Simulation summary

Formula  Symmetry  System  Theory  Remark  Highest phonon wavenumber at q = 0 (without LO–TO splitting) [cm-1]  observed
Pb3Sn2SeTe4  R-3m  -  PBEsol  without LO-TO splitting  135  -
VIrRhCo  Pmmm  -  SevenNet-l3i5 (machine-learned potential)  without LO-TO splitting  242  -
Mg3BeAs2O  P4/mmm  -  MACE-MPA-0 (machine-learned potential)  without LO-TO splitting  729  -
Sn2ZrHf3  P-4m2, No. 115  biaxially strained by -1% in the (001) plane  PET-OMat-S (machine-learned potential)  without LO-TO splitting  219  -
ZnCd2Mg2S5  Imm2, No. 44  -  MACE-MPA-0+D3(BJ) (machine-learned potential)  without LO-TO splitting  392  -
FeZr2  Cmcm, No. 63  -  r2SCAN  doubtful; without LO-TO splitting  205  -
GaVO4  I-4  at 6 GPa  HSE06  without LO-TO splitting  945  -
D022 TaPd3  I4/mmm  -1.5% biaxial strain in the (001) plane  r2SCAN  without LO-TO splitting  229  -
CaSc2ZrO6  R3  -  r2SCAN  without LO-TO splitting  660  -
TaSr2NO3  Cmcm, No. 63  biaxially strained by -1.2% in the (010) plane  r2SCAN  without LO-TO splitting  1005  -
BaSrMgSbP  Cmc21  -  r2SCAN+rVV10  without LO-TO splitting  281  -
AgGdSe2  I4_1md, No. 109  -  r2SCAN+rVV10  has imaginary modes; without LO-TO splitting  186  -
warwickite-type MgFeO4B  -  -  r2SCAN+U  without LO-TO splitting  1416  -
AuAlTiSe4  I-4  -  SevenNet-l3i5+D3(BJ) (machine-learned potential)  without LO-TO splitting  343  -
mazorite (Ba3P2O8)  -  -  r2SCAN+D3(BJ)-ATM  without LO-TO splitting  1049  highest zone-centre phonon 1043 cm⁻¹ (powder, Raman)